Ta2W2S7Se (P3m1) was studied in r2SCAN+D3(BJ), where its mean atomic volume equals 19.0 Å³ per atom. VMo8 (I4/mmm) was studied in DFT (LDA), where its mean atomic volume equals 14.8 Å³ per atom. Within r2SCAN+D3(BJ), AlSbSe (P21/m) is found to have a mean atomic volume of 29.3 Å³ per atom. Within DFT (LDA), In3AlN3As (Pm) (+2.4% biaxial strain in the (100) plane) is found to have a mean atomic volume of 17.0 Å³ per atom. Within OFR2, GaAl5Sb5As (Cm) is found to have a mean atomic volume of 27.9 Å³ per atom. Within r2SCAN+rVV10, ZrMoSi (P-62m) is found to have a mean atomic volume of 16.7 Å³ per atom. ZrPtS3Te (P3m1) (biaxially strained by -0.5% in the (0001) plane) was studied in rVV10, where its mean atomic volume equals 23.3 Å³ per atom. Within rev-vdW-DF2, SnTe (Pnma) is found to have a mean atomic volume of 32.1 Å³ per atom. As measured, SnTe (Fm-3m) has a volume of 31.11 Å³/atom (diffraction).